Simulation summary

Crystal  Space group  System  measured  Theory  Remark  Result
Br1 F6 Ge1 Tl1  P1  -  -  r2SCAN  -  electron mass (at 2° from a) 0.29 m_e; electron mass (along c) 0.67 m_e; electron mass (normal to the ac plane) 1.1 m_e
Cr1 V5  Cmmm  -  -  PBEsol+DMFT  -  largest lasting moment of a d shell in the paramagnet 0.315 μB; largest instantaneous moment of a d shell 1.975 μB; mass enhancement of the quasiparticles 1.314
WRu7  P-6m2  -  -  r2SCAN  -  resistivity rise at 300 K 0.38 % per K; resistivity at 77 K 1.6 μΩ cm; resistivity of 8nm wire along best of three axes at 300 K 19 μΩ cm; current weighted mean free path at 300 K 7.2 nm; Drude lifetime at 300 K 9.6 fs; electronic thermal conductivity by Wiedemann Franz at 300 K 51 W/(m K)
Mo3 N4 Ti1  P2/m  +4.5% biaxial strain in the (001) plane  -  r2SCAN  -  lattice constant a 5.155 Å; lattice constant b 2.987 Å; lattice constant c 5.493 Å; density 7.690 g/cm³; mean distance to the nearest neighbour 2.187 Å; shortest distance from Ti to its first shell of neighbours 2.170 Å
SiBCN glass (atomic ratio Si:B:C:N = 27:18:30:25, mass density 2.286 g cm⁻³)  -  -  -  r2SCAN  a learned potential made the glass  static dielectric constant 8.806
FrAm2F8  C2/m  -  -  r2SCAN  -  mean Bader charge (Fr) 0.96 e; mean Bader charge (Am) 2.56 e; mean Bader charge (F) -0.76 e
Ca2 Ga5 Mg1 Pd2  P4/mbm  -  -  r2SCAN  -  unscreened plasma energy of free electrons 4.53 eV; least unscreened plasma energy over polarisations 4.19 eV; lowest plasmon 13.65 eV; plasmonic quality −ε1/ε2 at 633 nm 0.54; sunlight absorbed by an opaque piece 31 %; daylight through a 10 nm film 23 %
Sr7SnN6  Pbcn  -  -  r²SCAN shifted to the HSE06 gap  -  refractive index at long wavelengths 2.39; electronic permittivity 5.73; refractive index at 589 nm 2.64; birefringence at long wavelengths 0.012; birefringence at 589 nm 0.009; onset of direct absorption at 1 per μm 2.25 eV
Rh1 V1  Pm3̄m  -  -  r2SCAN  -  energy of formation -0.30 eV/atom
Fe3Co3Ge2  Pmmm  -  -  r2SCAN  -  mean Bader charge (Fe) 0.24 e; mean Bader charge (Co) -0.19 e; mean Bader charge (Ge) -0.08 e
titanium dioxide  C2  -  TiO2 (P42/mnm): volume 10.41 Å³/atom (diffraction)  r2SCAN  -  volume 14.2 Å³/atom
Cl6 Fe1 Ni1  P3̄1m  -  -  vdW-DF-cx  -  density of states within about 0.2 eV of the Fermi level 0.714 states/eV per atom; spin polarisation near the Fermi level 65.91 %; largest spin moment on one atom 3.614 μB